Computed values

| formula | symmetry | system | lab value | functional | remark | result |
|---|---|---|---|---|---|---|
| MgSe (magnesium selenide) | R3m, no. 160 | - | MgSe (phase not stated): refractive index = 2.44 (at 589 nm); MgSe (rock salt, Fm-3m): electronic permittivity = 5.9 | DFT (r2SCAN) | - | minimum optical phonon frequency ω_min at the Γ point (imaginary modes negative) 38.33 cm-1; direction-averaged optical dielectric constant 4.237; polarization-averaged long-wavelength refractive index 2.058; birefringence (ne − no) 0.018 |
| Co-Ni-Ir compound Co3Ni12Ir | P4/mmm, no. 123 | - | - | DFT (r2SCAN) | - | net magnetization 1.0 Bohr magnetons per atom |
| Ag6Se2F | C2/m, no. 12 | - | - | DFT (r2SCAN) | - | DOS(EF) 0.15 per eV per atom |
| InAl3STe5 | Cm, no. 8 | - | - | rVV10 | - | theoretical electronic band gap 0.8 eV |
| α-Cu(NO3)2 | - | - | - | DFT (r2SCAN) | - | phonon free energy Fph(50 K) 103 meV atom⁻¹; phonon free energy Fph(100 K) 101 meV atom⁻¹; phonon free energy Fph(200 K) 90 meV atom⁻¹; phonon free energy Fph(298 K) 73 meV atom⁻¹; phonon free energy Fph(600 K) -9 meV atom⁻¹; phonon free energy Fph(1000 K) -167 meV atom⁻¹ |
| Cd3TeS2 | Fdd2, no. 43 | S on the Cd site (S_Cd), site multiplicity 16, Wyckoff letter b, coordinates 0.02, 0.08, 0.51 | - | r²SCAN+rVV10 with HSE06 band edges | further charges may be stable | trap level Et − Ev (2+/1+) 0.12 eV; trap depth Ec − Et (2+/1+) 1.55 eV; trap level Et − Ev (1+/0) 0.22 eV; trap depth Ec − Et (1+/0) 1.45 eV; trap level Et − Ev (0/1-) 1.21 eV; trap depth Ec − Et (0/1-) 0.46 eV |
| GeSeS | P21/c | N on Se's site | - | r²SCAN+rVV10 with HSE06 band edges | - | trap level Et − Ev (0/1-) 1.08 eV; trap depth Ec − Et (0/1-) 1.53 eV |
| monoclinic La2Ti2O7 | - | - | - | SevenNet-0 (machine-learned potential) | - | E_f -3.4 eV per atom |
| MgZnSe2 (magnesium zinc selenide) | Cm, no. 8 | - | - | r²SCAN+rVV10 | - | maximum phonon wavenumber 340 cm-1; zone-center wavenumber νLO of the highest longitudinal mode 340 cm-1; mean vibrational frequency 174 cm-1; θD (from mean phonon frequency) 335 K; maximum phonon gap 53 cm-1; zero-point energy 32.4 meV atom⁻¹ |
| SrPbO3 (strontium lead oxide) | C2/m, no. 12 | - | SrPbO3 (Pnma): formation enthalpy = -1.968 eV/atom (powder, 298.15 K, isoperibol solution calorimetry in 6M HCl) | vdW-DF | - | E_f -1.9 eV per atom |
| BeCdSi2P4 | I-4 | As on Si's site, site 2d at 0 0.5 0.75, in the growth that favours it most | - | r²SCAN with HSE06 band edges | - | formation energy at the VBM for charge state +1 -0.01 eV; formation energy at the VBM for charge state 0 1.55 eV; formation energy at the VBM for charge state -1 3.41 eV; formation energy at the VBM for charge state -2 6.06 eV |
| BaZn(BO3)F | P-6, no. 174 | Li substitutional on Zn (Li_Zn) | - | r²SCAN with HSE06 band edges | further charges may be stable | trap level Et − Ev (0/1-) 1.61 eV; trap depth Ec − Et (0/1-) 3.87 eV |
| PbIn4P4Se | R3m, no. 160 | fixed CdIn4P4Se cell | - | hybrid DFT (HSE06) | - | theoretical Eg (direct) 1.223 eV |
| Ta-W compound TaW | Fd-3m, no. 227 | (110) face, TaW-terminated, with TaW beneath | - | DFT (r2SCAN) | - | outward relaxation of surface Ta atoms relative to the slab center 0.02 angstrom; outward relaxation of surface W atoms relative to the slab center -0.13 angstrom |
| Ti-Fe-Ni compound Ti3Fe2Ni | P4/mmm, no. 123 | - | - | DFT (r2SCAN) | - | unscreened Drude plasma frequency ħω_p 4.80 eV; minimum unscreened plasma energy over polarizations 4.44 eV; lowest plasmon energy ħω_pl 15.50 eV; solar absorptivity of the opaque material 44 %; daylight transmittance of a 10 nm film 23 %; width of the hyperbolic region 0.00 eV |
| BaIrO5 (barium iridium oxide) | P-1, no. 2 | neutral Ir vacancy (V_Ir), in the iridium-rich limit | - | DFT (r2SCAN) | - | unrelaxed defect formation energy 12.41 eV; net magnetic moment change Δμ 0.8 μB |
| Ga7Se10 (gallium selenide) | R32, no. 155 | interstitial H atom (H_i) | - | hybrid DFT (HSE06) | - | trap level Et − Ev (1+/1-) 1.97 eV; trap depth Ec − Et (1+/1-) 0.58 eV |
| Ru2BC | P-6m2 | 4 + 4 superlattice | - | DFT (r2SCAN) | - | calculated density 9.383 g/cm3; mean nearest-neighbor separation 2.143 angstrom; unit-cell parameter a 2.891 angstrom; lattice parameter c 22.00 angstrom; average distance d_avg from B to the 6 nearest atoms 2.185 angstrom; average distance d_avg from C to the 6 nearest atoms 2.141 angstrom |
| Cs6Si2OS6 | P2_1/c, no. 14 | - | - | r²SCAN+rVV10 | - | energy above the convex hull 0.0 meV atom⁻¹; crystal binding energy relative to isolated atoms 3.97 eV per atom; calculated density 3.68 g/cm3 |
| Hf3Ru2Pd | P4/mmm | - | - | DFT (r2SCAN) | - | Fermi-level DOS including spin-orbit effects 0.60 per eV per atom |
| Mg2Cd2TeSe3 | C2, no. 5 | Te on the Se site (Te_Se), 4c position, (x, y, z) = (0.25, 0.24, 0.26), growth chemical potentials minimizing the defect's E_form | - | r²SCAN+rVV10 with HSE06 band edges | - | formation energy at the VBM for charge state +2 0.63 eV; formation energy at the VBM for charge state +1 0.14 eV; formation energy at the VBM for charge state 0 0.25 eV |
| MgMnGe | P4/nmm | - | - | DFT-PBEsol | - | electron-phonon resistivity at 300 K 89 μΩ-cm |
| Sb2S2Te | R-3m | -1.5% biaxial strain in the (0001) plane | - | HSE06+D3(BJ) | - | theoretical Eg (direct) 1.306 eV |
| CaSeO4·2H2O | C2/c, no. 15 | hole carriers | - | r²SCAN+SOC | The holes are so heavy that they may hop rather than move in bands, which the calculation assumes | thermopower at 900 K for a doping level of 1e+18 cm⁻³ 876 μV/K; thermopower at 900 K for a doping level of 1e+19 cm⁻³ 677 μV/K; thermopower at 900 K for a doping level of 1e+20 cm⁻³ 479 μV/K; thermopower at 900 K for a doping level of 1e+21 cm⁻³ 282 μV/K |